Calculated properties

crystal	symmetry	case	experiment	functional	result
c-boron arsenide	-	-1.5% [110] uniaxial strain	unstrained BAs (zincblende, F-43m): thermal conductivity = 1300 W/(m K) (single crystal, 298 K)	PBEsol	minimum optical phonon frequency ω_min at the Γ point (imaginary modes negative) 692.3 1/cm; direction-averaged lattice contribution to the thermal conductivity at 300 K 1181 W/(m K); average lattice thermal conductivity of the isotopically pure crystal at 300 K 1348 W/(m K)
hcp Re	P63/mmc	+2.4% biaxial strain in the (0001) plane, other dimensions held	-	PBE	minimum optical phonon frequency ω_min at the Γ point (imaginary modes negative) 31.10 1/cm
AlB2-type titanium diboride	P6/mmm, #191	under biaxial strain of +2% in the (0001) plane, other dimensions fixed	unstrained TiB2 (P6/mmm): resistivity = 6.6 μΩ cm (single crystal, 298 K, four-point ac impedance), resistivity = 6.5 μΩ cm (single crystal, along c, 293 K)	r2SCAN	minimum optical phonon frequency ω_min at the Γ point (imaginary modes negative) 491.4 1/cm; phonon-limited basal-plane resistivity at 300 K 7.855 micro-ohm cm; c-axis resistivity due to electron-phonon scattering at 300 K 9.356 micro-ohm cm; electron-phonon coupling parameter 0.124; mean free path of electrons at 300 K 34.43 nm
Mo3Ru2Al	P4/mmm, #123	-	-	PBEsol	minimum optical phonon frequency ω_min at the Γ point (imaginary modes negative) 92.78 1/cm
KLiTe	P4/nmm, #129	-	-	PBEsol	minimum optical phonon frequency ω_min at the Γ point (imaginary modes negative) 68.46 1/cm; direction-averaged lattice contribution to the thermal conductivity at 300 K 2.202 W/(m K); lattice thermal conductivity κ⊥ (normal to c) at 300 K 2.639 W/(m K); average lattice thermal conductivity of the isotopically pure crystal at 300 K 2.288 W/(m K)
HfZrCrN3	Imm2, #44	-	-	SevenNet-l3i5 (machine-learned potential)	minimum optical phonon frequency ω_min at the Γ point (imaginary modes negative) 102.0 1/cm
B2 RuGa	Pm-3m	+2% biaxial strain in the (110) plane	-	PBEsol	minimum optical phonon frequency ω_min at the Γ point (imaginary modes negative) 186.9 1/cm; electron-phonon coupling parameter 0.722; mean free path of electrons at 300 K 4.472 nm
GaBNP	P3m1, #156	under 5 GPa pressure	-	PET-OMAD-S+D3(BJ) (machine-learned potential)	minimum optical phonon frequency ω_min at the Γ point (imaginary modes negative) 145.2 1/cm